Br6 Cs1 W1 [R-3m], under biaxial strain of +4.5% in the (0001) plane, other dimensions fixed by SevenNet-l3i5 (machine-learned potential) (remark: without LO-TO splitting) => maximum zone-center phonon frequency (no LO-TO splitting) 208 cm⁻¹
As1 Ga1 O4 [I-4] by PET-OMAD-S (machine-learned potential) (remark: without LO-TO splitting) => maximum zone-center phonon frequency (no LO-TO splitting) 866 cm⁻¹
B3 Cr1 [R-3m] by PET-OMAD-S (machine-learned potential) (remark: without LO-TO splitting) => maximum zone-center phonon frequency (no LO-TO splitting) 974 cm⁻¹
B1 Br1 Eu2 N2 [R-3m] by DFT-r2SCAN (remark: without LO-TO splitting) => maximum zone-center phonon frequency (no LO-TO splitting) 1730 cm⁻¹
As2 K3 Na2 Rb1 [P3m1], -2% uniaxial strain parallel to [11-20] by DFT-r2SCAN (remark: without LO-TO splitting) => maximum zone-center phonon frequency (no LO-TO splitting) 172 cm⁻¹
Hf3 Te2 [I4/mmm], +4.5% uniaxial strain parallel to [100] by HSE06+D3(BJ) (remark: without LO-TO splitting) => maximum zone-center phonon frequency (no LO-TO splitting) 183 cm⁻¹
Fe1 Ir2 Pd1 Ti2 Tl2 [P-4m2] by PET-OMat-S (machine-learned potential) (remark: without LO-TO splitting) => maximum zone-center phonon frequency (no LO-TO splitting) 241 cm⁻¹
trirutile-type MgTa2O6, +1.6% uniaxial strain parallel to [110] by MACE-MPA-0+D3(BJ) (machine-learned potential) (remark: without LO-TO splitting) => maximum zone-center phonon frequency (no LO-TO splitting) 871 cm⁻¹
wolframite-type MgWO4 [P2/c], -0.8% biaxial strain in the (001) plane by DFT-PBEsol (remark: without LO-TO splitting) => maximum zone-center phonon frequency (no LO-TO splitting) 909 cm⁻¹; vs lab value: unstrained MgWO4 (P2/c): highest zone-centre phonon 917 cm⁻¹ (Raman spectroscopy)
Ag3 Ga2 In1 Se6 [I-4] by r2SCAN+rVV10 (remark: without LO-TO splitting) => maximum zone-center phonon frequency (no LO-TO splitting) 255 cm⁻¹
Cu4PtAl5 [P4/mmm] by MACE-MPA-0 (machine-learned potential) (remark: without LO-TO splitting) => maximum zone-center phonon frequency (no LO-TO splitting) 343 cm⁻¹
Cl8 K2 Mg3 [C2/m] by r2SCAN+rVV10 (remark: without LO-TO splitting) => maximum zone-center phonon frequency (no LO-TO splitting) 337 cm⁻¹
Mg3Zn2Cu [Cmmm] by DFT-r2SCAN (remark: without LO-TO splitting) => maximum zone-center phonon frequency (no LO-TO splitting) 275 cm⁻¹
Mo4 Nb1 Ni1 [Cmmm] by DFT-PBEsol (remark: without LO-TO splitting) => maximum zone-center phonon frequency (no LO-TO splitting) 247 cm⁻¹
Cs1 O2 Sm1 [P63/mmc] by DFT-r2SCAN (remark: without LO-TO splitting) => maximum zone-center phonon frequency (no LO-TO splitting) 461 cm⁻¹
B5P3AsSb [R3m], +3.6% shear strain between [1-100] and [0001] by DFT-r2SCAN (remark: without LO-TO splitting) => maximum zone-center phonon frequency (no LO-TO splitting) 809 cm⁻¹
Al3 Br12 Nd1 [P3121] by r2SCAN+rVV10 (remark: has imaginary modes; without LO-TO splitting) => maximum zone-center phonon frequency (no LO-TO splitting) 473 cm⁻¹
Pb2Sn2HgS5 [Cm], -0.75% biaxial strain in the (010) plane by DFT-PBEsol (remark: without LO-TO splitting) => maximum zone-center phonon frequency (no LO-TO splitting) 316 cm⁻¹
Ca2CrZrO6 [P21/c] by r2SCAN+U (remark: without LO-TO splitting) => maximum zone-center phonon frequency (no LO-TO splitting) 784 cm⁻¹
Au1 In1 Pd2 [P4/mmm] by optPBE-vdW (remark: without LO-TO splitting) => maximum zone-center phonon frequency (no LO-TO splitting) 168 cm⁻¹
Ca3 S4 Sr1 [Cmmm] by DFT-r2SCAN (remark: without LO-TO splitting) => maximum zone-center phonon frequency (no LO-TO splitting) 275 cm⁻¹
Mo1 S8 Ti1 W2 [P3m1] by r2SCAN+rVV10 (remark: without LO-TO splitting) => maximum zone-center phonon frequency (no LO-TO splitting) 463 cm⁻¹
Cd3 Hg2 S8 Zn3 [P3m1], under biaxial strain of -3% in the (0001) plane, other dimensions fixed by DFT-HSE06 (remark: without LO-TO splitting) => maximum zone-center phonon frequency (no LO-TO splitting) 360 cm⁻¹
As1 N3 Zn2 [Cmc21] by DFT-r2SCAN (remark: without LO-TO splitting) => maximum zone-center phonon frequency (no LO-TO splitting) 812 cm⁻¹